DFT results

Calculations on Hf2Pt3 (I4/mmm) with PET-OMat-S (machine-learned potential) yield a lowest zone-center optical phonon frequency (negative if imaginary) of 68.91 cm^-1.

With DFT-HSE06, we obtain for In3AlN3Sb (Pmm2) a lowest zone-center optical phonon frequency (negative if imaginary) of 72.06 cm^-1.

With DFT-r2SCAN, we obtain for Ba2LaZrO6 (C2/m) (-2.4% uniaxial strain along [010]) a lowest zone-center optical phonon frequency (negative if imaginary) of 71.35 cm^-1.

Calculations on AsSeCl (P63mc) with r2SCAN+D3(BJ) yield a lowest zone-center optical phonon frequency (negative if imaginary) of 25.07 cm^-1.

With DFT-PBEsol, we obtain for KLiAgVTe4 (I-4) (on the lattice of KNaLiVTe4) a lowest zone-center optical phonon frequency (negative if imaginary) of 30.75 cm^-1.

Calculations on Ba2N2Cl (C2/c) with PET-OMAD-S (machine-learned potential) yield a lowest zone-center optical phonon frequency (negative if imaginary) of 57.40 cm^-1.

With DFT-HSE06, we obtain for PbCuAgGeS3Se (P1) a lowest zone-center optical phonon frequency (negative if imaginary) of 13.17 cm^-1.

With DFT-PBEsol, we obtain for Cs2PdCl4 (P4/mmm) a lowest zone-center optical phonon frequency (negative if imaginary) of 55.43 cm^-1 and a lattice thermal conductivity κL along c at 300 K of 0.623 W/mK.

With HISS, we obtain for RhAg4 (I4/m) a lowest zone-center optical phonon frequency (negative if imaginary) of 105.1 cm^-1.

With DFT-PBEsol, we obtain for Al4PAs2Sb (P-4m2) (on the lattice of Ga4PAs2Sb) a lowest zone-center optical phonon frequency (negative if imaginary) of 60.81 cm^-1.

With PET-OMat-S (machine-learned potential), we obtain for Rh2CuAl3 (P-3m1) a lowest zone-center optical phonon frequency (negative if imaginary) of 105.1 cm^-1.

With DFT-PBEsol, we obtain for calcite CaCO3 (R-3c) (+2.25% biaxial strain in the (10-10) plane) a lowest zone-center optical phonon frequency (negative if imaginary) of 101.5 cm^-1, a mean κ_lat (T = 300 K) of 3.072 W/mK, a κL (⊥ c, 300 K) of 3.108 W/mK, a lattice thermal conductivity κL along c at 300 K of 3.002 W/mK and an average lattice thermal conductivity of the isotopically pure crystal at 300 K of 3.088 W/mK. Measurements on unstrained CaCO3 (R-3c) find a thermal conductivity of 3.2 W/(m K) (313 K, Colora Thermoconductometer) and a thermal conductivity of 4.6 W/(m K) (single crystal, in the basal plane, at 273 or 293 K). Measurements on unstrained CaCO3 (calcite, R-3c) find a thermal conductivity of 3.4 W/(m K) (single crystal, along c, 323 K).